First-principles data

r2SCAN+rVV10 gives amorphous Ta₂₁.₇Nb₆.₉O₇₁.₄ (remark: a learned potential made the glass) a vibrational entropy at 300 K of 2.44 k_B per atom and a zero-point energy of 71.4 meV/atom.

When NbAs (I41md) is measured, the Sommerfeld coefficient is 0.09 mJ/(mol K²) (below 7 K, by thermal relaxation calorimetry, on three single crystals together). PBEsol+DMFT gives tetragonal NbAs (I4₁md) (-2.25% uniaxial strain along [110]) an electronic heat capacity coefficient γ of 0.382 mJ/(mol K²).

r2SCAN predicts that tetragonal TiV₂Al₂ (P4/mbm) has an energy above hull of 174 meV/atom, a cohesive energy of 4.43 eV/atom, a states at Fermi level of 0.60 per eV per atom, an unenhanced Sommerfeld coefficient of 7.10 mJ/(mol K²) and a density of 4.39 g/cm³.

r2SCAN+rVV10 predicts that monoclinic Ag₂AuTe₂ (C2/m) has an energy above hull of 84 meV/atom, a cohesive energy of 3.03 eV/atom, a states at Fermi level of 0.30 per eV per atom, an unenhanced Sommerfeld coefficient of 3.55 mJ/(mol K²), a density of 9.22 g/cm³ and a formation energy with spin-orbit coupling of 0.015 eV/atom.

r2SCAN predicts that cubic Y₃InO (Pm3̄m) has a lowest optical phonon at the zone centre (negative if imaginary) of 113.6 cm⁻¹, a mean linear thermal expansion coefficient at 300 K of 11.90 10⁻⁶/K, a mean Grüneisen parameter at 300 K of 1.720, a heat capacity at constant pressure at 300 K of 120.45 J/(mol K) and an entropy at 298.15 K of 172.40 J/(mol K).

r2SCAN gives orthorhombic BaCa₂Rh (Cmcm) an energy above hull of 43 meV/atom, a cohesive energy of 3.15 eV/atom, a states at Fermi level of 0.60 per eV per atom, an unenhanced Sommerfeld coefficient of 5.68 mJ/(mol K²) and a density of 3.89 g/cm³.

PBEsol+DMFT predicts that TiRe2S4Se2 (P3m1) (at 4 GPa) has an electronic heat capacity coefficient γ of 18.171 mJ/(mol K²).

PBEsol+DMFT predicts that rhombohedral MoPt₃ (R3̄m) has an electronic heat capacity coefficient γ of 8.984 mJ/(mol K²).

PBEsol+DMFT gives cubic Ta₃TiMn₈Al₄ (Pm3̄m) an electronic heat capacity coefficient γ of 144.10 mJ/(mol K²).

r2SCAN, harmonic, at constant volume predicts that CaScB3O7 (P21) has a harmonic heat capacity at 298 K by r2SCAN of 170 J/(mol K).

r2SCAN+rVV10 gives hexagonal CoIn₆Bi₂ (P6̄2m) an energy above hull of 100 meV/atom, a cohesive energy of 2.81 eV/atom, a states at Fermi level of 0.51 per eV per atom, an unenhanced Sommerfeld coefficient of 10.89 mJ/(mol K²), a density of 8.58 g/cm³ and a formation energy with spin-orbit coupling of 0.081 eV/atom.

r2SCAN+U gives monoclinic CaNi₃(P₂O₇)₂ (P2₁/c) an isochoric heat capacity (50 K) of 42 J/(mol K), an isochoric heat capacity (100 K) of 139 J/(mol K), an isochoric heat capacity (200 K) of 277 J/(mol K), an isochoric heat capacity (298 K) of 359 J/(mol K), an isochoric heat capacity (600 K) of 473 J/(mol K) and an isochoric heat capacity (1000 K) of 517 J/(mol K).